Simulation summary

With r²SCAN, we obtain for a neutral B interstitial in CrSe2 (space group P63/mmc) (under +1% of biaxial strain in the (0001) plane, 24-atom cell) (remark: doubtful) a calculated ε(lowest unoccupied) − ε(highest occupied) of 0.000 eV.
Calculations on CuCl2 (copper(II) chloride) (space group Pca21) with r2SCAN+rVV10 yield a crystal density of 3.64 g/cm^3, an energy relative to the most stable decomposition products of 22 meV atom⁻¹ and an E_coh of 3.03 eV per atom. In the lab, CuCl2 (C2/m) shows a density of 3.386 g/cm³ (anhydrous) and a cohesive energy of 2.85 eV per atom (heats of formation).
With r²SCAN, we obtain for TaOTe (space group Cmmm) (remark: doubtful: it includes the strain energy of another functional's geometry) a formation enthalpy of -1.26 eV per atom.
With r²SCAN, we obtain for Y2Co2Ga (space group Immm) a site magnetic moment (max.) of 1.53 Bohr magnetons, a magnetization of 0.29 T, a magnitude of the spin polarisation of the Fermi-level density of states of 21 % and a magnetic energy difference ΔE = E_other − E_FM (lowest-energy other order) of 53 meV per magnetic atom.
Calculations on cubic PbTiO3 (space group Pm-3m) (at 2.5 GPa) with HSE yield a calculated band gap E_g of 2.68 eV.
With r²SCAN, we obtain for PbSnO2 (space group P4mm) an ε_∞ (r2SCAN) of 6.73.
With HSE, we obtain for Bi2CdO4 (space group C2/m) a calculated band gap E_g of 3.16 eV.
With GGA-PBEsol, we obtain for rutile germanium dioxide ((001) plane strained biaxially by +0.5%) a single-crystal elastic constant C33 of 536.3 GPa, a single-crystal elastic constant C44 of 137.5 GPa, a strain energy of 0.469 meV atom⁻¹, a direction-averaged in-plane stress σ_ip (positive for tension) of 1.711 GPa, a ν_VRH of 0.253 and a polycrystalline longitudinal elastic wave velocity v_l of 8.011 km/s. As measured, unstrained GeO2 (P42/mnm) has a C33 of 599.4 GPa (single crystal, ultrasonics). As measured, unstrained GeO2 (rutile structure, P42/mnm) has a C44 of 161.5 GPa (298 K). As measured, unstrained GeO2 (rutile, P42/mnm) has a longitudinal speed of sound of 8.56 km/s (298 K). As measured, unstrained GeO2 (tetragonal, P42/mnm) has a Poisson's ratio of 0.26 (isotropic average).
With PET-OMat-S (machine-learned potential), we obtain for MgCd3Zn3Se7 (space group R3m) a wavenumber of the lowest-lying optical phonon at the Brillouin zone centre (negative if imaginary) of 21.71 cm⁻¹.
Calculations on LaPtAu (space group P63/mmc) with r²SCAN yield a net spin moment of 0.00 μB per atom.
Calculations on cubic yttrium oxide ((001) plane strained biaxially by -2%) with HSE06@PBE yield a calculated direct gap E_g,dir of 5.849 eV. Experimentally, unstrained Y2O3 (cubic, Ia-3) has a band gap of 5.6 eV.
With HSE, we obtain for CaBi2Cl2 (space group P-3m1) a calculated direct band gap of 0.77 eV.
Calculations on GaSn2TaO8 (space group P2) with r²SCAN yield a Fröhlich electron–LO-phonon coupling constant α for the conduction band of 1.33, a large electron polaron binding energy of 102.1 meV, a Fröhlich polaron coupling constant α_h of valence-band holes of 5.26, an E_b of the large hole polaron of 428.7 meV, a high-frequency dielectric constant ε_∞ used in the polaron model of 4.47 and a total (electronic + ionic) dielectric constant used for polaron modeling of 17.7.
Calculations on B1 barium selenide (under 8 GPa pressure) with GGA-PBEsol (remark: without LO-TO splitting) yield a highest Γ-point phonon frequency of 142 cm⁻¹. Experiment gives BaSe (Fm-3m) at ambient pressure a highest zone-centre phonon of 100 cm⁻¹ (infrared reflection TO mode).
Calculations on the (0001) surface of corundum-type In2O3 (space group R-3c) (9.7 Å film) with r2SCAN+D4 yield a surface ionization potential of 6.79 eV. In the lab, In2O3 (Ia-3) shows a surface ionisation energy of 8.15 eV.
With r²SCAN, we obtain for RbLu2F7 (space group Cmmm) a formation enthalpy of -4.14 eV per atom.